Calculated properties

Compound & Space group & Case & Method & Remark & Result & experiment \\
\hline
Ga$_{6}$P$_{2}$As$_{3}$Sb & #8 & (010) facet, 6.0 Å film & HSE06 & - & calculated smallest direct gap 1.823 eV & - \\
SiBr4 & I-42m & - & MVS & - & calculated smallest direct gap 5.495 eV & - \\
ScIn4N5 & I-4m2 & - & MS2 & - & calculated smallest direct gap 0.311 eV & - \\
PbMg$_{4}$S$_{3}$Se$_{2}$ & #44 & - & LDA & - & calculated smallest direct gap 1.744 eV & - \\
FrAg2CuSe2 & C2/m & - & LDA & - & calculated smallest direct gap 1.793 eV & - \\
sodium lithium silver iodide (NaLi$_{2}$AgI$_{4}$) & #121 & -4.5% uniaxial strain along [110], other dimensions held & HSE06 & - & calculated smallest direct gap 4.183 eV & - \\
TiSiO$_{4}$ (titanium orthosilicate) & #113 & (100) facet, 8.7 Å film & HSE12 & - & calculated smallest direct gap 4.441 eV & - \\
Mg$_{2}$Cd$_{4}$Se$_{5}$Te & #156 & - & vdW-DF & - & calculated smallest direct gap 0.329 eV & - \\
KTlO & C2/m & -1.2% uniaxial strain along [010] & DD-PBE0 & - & calculated smallest direct gap 2.961 eV & - \\
LiGaO$_{2}$ (lithium gallium oxide) & #141 & - & HSE06 & - & calculated smallest direct gap 5.561 eV & LiGaO2 (orthorhombic, Pna21): band gap 5.6 eV \\
LaInS2 & R-3m & +1.5% biaxial strain in the (0001) plane & r²SCAN & - & calculated smallest direct gap 2.354 eV & - \\
magnesium scandium oxide (MgSc$_{2}$O$_{4}$) & #74 & - & DD-RSH-CAM & - & calculated smallest direct gap 8.042 eV & - \\
ordered In$_{0.2}$Ga$_{0.8}$P$_{0.8}$Sb$_{0.2}$ & #44 & -2% biaxial strain in the (001) plane & HSE06 & - & calculated smallest direct gap 0.850 eV; energy relative to the unstrained cell 7.627 meV/atom; mean in-plane stress, positive in tension -2.676 GPa & - \\
cesium platinum hydride (Cs$_{2}$PtH$_{4}$) & #139 & - & LDA & - & calculated smallest direct gap 2.570 eV & - \\
Na$_{2}$AgAsS$_{4}$ & #82 & - & r²SCAN & - & calculated smallest direct gap 1.493 eV & - \\
potassium sodium titanium fluoride (KNaTiF$_{6}$) & #149 & - & LDA & - & calculated smallest direct gap 5.038 eV & - \\
cadmium mercury zinc sulfide (CdHgZn$_{4}$S$_{6}$) & #156 & - & HSE06 & - & calculated smallest direct gap 1.812 eV & - \\
sodium palladium fluoride (Na$_{2}$PdF$_{6}$) & #164 & at 5 GPa & HSE06 & - & calculated smallest direct gap 4.030 eV & - \\
Zn$_{4}$OTe$_{3}$ & #215 & +3% biaxial strain in the (001) plane, other dimensions held & HSE06 & doubtful & calculated smallest direct gap 0.415 eV & - \\
LiVO$_{3}$ (lithium metavanadate) & #8 & - & PBEsol & - & calculated smallest direct gap 2.872 eV & LiVO3 (C2/c): band gap 3.1 eV (powder, 295 K, diffuse reflectance) \\
B$_{2}$SbAs & #8 & +3% uniaxial strain along [100] & evGW0@r2SCAN & - & calculated smallest direct gap 1.130 eV & - \\
K2CuIrH6 & P-3m1 & -0.5% biaxial strain in the (0001) plane & HSE06 & - & calculated smallest direct gap 3.245 eV; energy relative to the unstrained cell 0.111 meV/atom; mean in-plane stress, positive in tension -0.273 GPa & - \\
ordered Cd$_{0.2}$Hg$_{0.4}$Zn$_{0.4}$Se & #119 & +2% biaxial strain in the (001) plane & HSE06 & - & calculated smallest direct gap 0.969 eV & - \\
Al3NO3 & R-3m & - & r²SCAN & - & calculated smallest direct gap 4.994 eV & - \\
yttrium scandium indium nitride (YScInN$_{3}$) & #107 & +0.8% biaxial strain in the (001) plane & HSE06 & - & calculated smallest direct gap 1.779 eV & - \\
K2Li2SeTe & P4mm & +2.4% uniaxial strain along [110], other dimensions held & r2SCAN+D3(BJ) & - & calculated smallest direct gap 3.037 eV & - \\
yttrium silver titanium sulfide (YAgTiS$_{4}$) & #74 & on the lattice of YAgHfS4 & r²SCAN & - & calculated smallest direct gap 0.384 eV & - \\
Kr (krypton) & #225 & - & SCAN0 & - & calculated smallest direct gap 9.782 eV & Kr (solid, Fm-3m): band gap 11.7 eV (20 K, optical absorption) \\
rutile stannic oxide & #136 & - & PBEsol & - & calculated smallest direct gap 1.006 eV & band gap 3.7 eV (n-type) \\
Zn3BiClI2 & Pm & - & B1WC & - & calculated smallest direct gap 0.918 eV & - \\
lithium lanthanum sulfide (LiLaS$_{2}$) & #164 & - & SCAN0 & - & calculated smallest direct gap 4.220 eV & - \\
ordered Sc$_{0.5}$Al$_{0.5}$N & #59 & - & HSE06 & - & calculated smallest direct gap 2.041 eV & - \\